ordered Na₀.₅K₀.₅Cl (R-3m, rhombohedral) was studied in DFT-PBEsol (remark: without LO-TO splitting), where its ω_max(Γ) equals 183 cm-1. Within PET-MAD-S 1.6 (machine-learned potential), TiTaW2Mo4 (R-3m) (remark: without LO-TO splitting) is found to have an ω_max(Γ) of 252 cm-1. Within DFT-r2SCAN, BaAlGeF (P4/nmm) (remark: without LO-TO splitting) is found to have an ω_max(Γ) of 334 cm-1. Within PET-OMAD-S+D3(BJ) (machine-learned potential), SrAg₂Se₂ (I4/mmm, tetragonal) (remark: without LO-TO splitting) is found to have an ω_max(Γ) of 176 cm-1. Within SevenNet-l3i5 (machine-learned potential), Nb₃Mo₃Pt₂ (R32, rhombohedral) (remark: without LO-TO splitting) is found to have an ω_max(Γ) of 249 cm-1. Mg₃ReH₇ (P6₃/mmc, hexagonal) was studied in DFT-r2SCAN (remark: has imaginary modes; without LO-TO splitting), where its ω_max(Γ) equals 1945 cm-1. K2CaZr(C2O4)4·8H2O (I-4) was studied in r²SCAN+rVV10 (remark: without LO-TO splitting), where its ω_max(Γ) equals 3643 cm-1. Within DFT-HSE06, rock-salt CdS (+1% biaxial (110) strain at constant perpendicular cell length) (remark: without LO-TO splitting) is found to have an ω_max(Γ) of 118 cm-1. When CdS (F-43m) is measured, the highest zone-centre phonon is 246 cm⁻¹ (film, 4.1 nm, 100 K, in situ resonant Raman). KInBr₃ (P-3, trigonal) was studied in r²SCAN+rVV10 (remark: without LO-TO splitting), where its ω_max(Γ) equals 243 cm-1. Au₄Cd₂Sn₃BiSb₂ (I-42m, tetragonal) was studied in DFT-r2SCAN (remark: without LO-TO splitting), where its ω_max(Γ) equals 138 cm-1. AuAlS2 (R-3m) was studied in DFT-r2SCAN (remark: without LO-TO splitting), where its ω_max(Γ) equals 470 cm-1. Within Stillinger-Weber (force field), ordered Cd₀.₅Hg₀.₅S₀.₅Se₀.₅ (R3m, rhombohedral) (remark: without LO-TO splitting) is found to have an ω_max(Γ) of 357 cm-1. MgGa₂ (I4/mmm, tetragonal) was studied in DFT-PBEsol (remark: without LO-TO splitting), where its ω_max(Γ) equals 200 cm-1. Ba4N2BrI (R-3m) was studied in MACE-MPA-0 (machine-learned potential) (remark: without LO-TO splitting), where its ω_max(Γ) equals 285 cm-1. C15 TaV₂ (-1% uniaxial deformation along [110]) was studied in DFT-HSE06 (remark: without LO-TO splitting), where its ω_max(Γ) equals 323 cm-1. Within SOGGA, Ba2Ag (P-3m1) (remark: without LO-TO splitting) is found to have an ω_max(Γ) of 94 cm-1. NaLiAgP (F-43m, cubic) was studied in DFT (LDA) (remark: without LO-TO splitting), where its ω_max(Γ) equals 308 cm-1. Within DFT-PBEsol, Fe2P-type BaI₂ (remark: without LO-TO splitting) is found to have an ω_max(Γ) of 111 cm-1. IrPdCuGa (F-43m, cubic) (under 2.5 GPa) was studied in optPBE-vdW (remark: without LO-TO splitting), where its ω_max(Γ) equals 205 cm-1. Within N12, LiTaPtZn (F-43m, cubic) (remark: without LO-TO splitting) is found to have an ω_max(Γ) of 420 cm-1. Within r²SCAN+U, Co₃O₄ (Fd-3m, cubic) (remark: without LO-TO splitting) is found to have an ω_max(Γ) of 711 cm-1. As measured, it has a highest zone-centre phonon of 694 cm⁻¹ (spinel, powder, Raman spectroscopy). Within DFT-r2SCAN, Ag3F4 (I-42d) (remark: without LO-TO splitting) is found to have an ω_max(Γ) of 345 cm-1. Within r²SCAN+rVV10, Rb2MoO2S2 (C2/c) (remark: without LO-TO splitting) is found to have an ω_max(Γ) of 887 cm-1. MoSnS₂Se₂ (C2/m, monoclinic) was studied in rVV10 (remark: without LO-TO splitting), where its ω_max(Γ) equals 300 cm-1.